Na2BiInSe4 [P2/m] | r2SCAN+rVV10 shifted to the HSE06 gap | long-wavelength refractive index 2.89 | ion-clamped dielectric constant 8.37 | n(589 nm) 3.36 | Δn(λ → ∞) 0.249 | birefringence at 589 nm 0.477 | direct absorption onset at α = 1 μm⁻¹ 2.24 eV
SbAsSe3 [P2_1/m] | r2SCAN + SOC | hole-band spin splitting 0.00 meV | α (VB spin splitting) 0.00 eV Å | conduction band spin-splitting energy 0.00 meV | conduction-band spin-splitting coefficient α 0.00 eV Å
Ba3CaCuSi6O17 [Ama2] | r2SCAN+U | volume 15 Å^3/atom
amorphous Ca0.8Zr0.2O1.2 on GaN | r2SCAN with hybrid band edges (remark: a learned potential made the glass) | hole injection barrier 0.633 eV
CeSnO4 [P4/mmm] | optPBE-vdW | theoretical band-gap energy 0.5 eV
Ra2CaPuO6 [C2/m] | r2SCAN meta-GGA | volume 17 Å^3/atom
AgV2O6 [P-1], (01-1) slab | r2SCAN meta-GGA | work function 7.5 eV
BeSnSb2 [I-42d], (001) slab, top layer half a layer of Sb, then BeSn, from the bulk band edges | HSE06 hybrid DFT | valence band maximum below the vacuum level 4.9 eV
marcasite FeTe2, for T = 300 K | r2SCAN meta-GGA | median mean free path of heat-carrying phonons 90 nm | median group speed of heat-conducting phonon modes 2.6 km/s | median phonon scattering time for heat-carrying modes 33 ps
MgAu4Al [C2/m] | r2SCAN meta-GGA | absorptive part ε2 of the interband dielectric function averaged from 800 to 2500 nm 37
cinnabar (HgS) [P3_221] | HSE06 hybrid DFT | ion-clamped dielectric constant 7.06 | refr. index 2.66 | birefringence 0.272 | R (below Eg) 0.205 | electronic polarizability 7.61 Å³ per formula unit; vs measured: electronic permittivity = 8.4 (along c, optical measurement below the gap), refractive index = 2.854 (cinnabar, at 589 nm), size of the birefringence = 0.347 (cinnabar, at 589 nm, mean value, natural mineral)
LiBa2ReN4 [P21/m], interstitial Re, in the growth that favours it most | r2SCAN with HSE06 band edges | defect formation energy ΔHD,q (q = +1, EF = EV) 3.46 eV | defect formation energy ΔHD,q (q = 0, EF = EV) 5.42 eV
Y2Co2Cu [Immm] | PBEsol+SOC | magnetic moment per atom 0.1 μB per atom
LiAgZn4Al2O8 [Pc] | HSE06 hybrid DFT | theoretical SOC-corrected band gap 2.90 eV
ZrRhZn [P-62m] | r2SCAN meta-GGA | colour parameter L* 76 | CIELAB a* (+ red, − green) -1 | b* value -5 | CIELAB chroma 5
Al-terminated Nb2AlC(0001) (211 MAX structure)–Cr(110) interface | r2SCAN+rVV10 | W_sep 3.77 J/m² | work of adhesion (capped at twice the metal surface energy) 3.77 J/m² | contact angle (CA) 78.2 degrees | interfacial separation 2.15 Å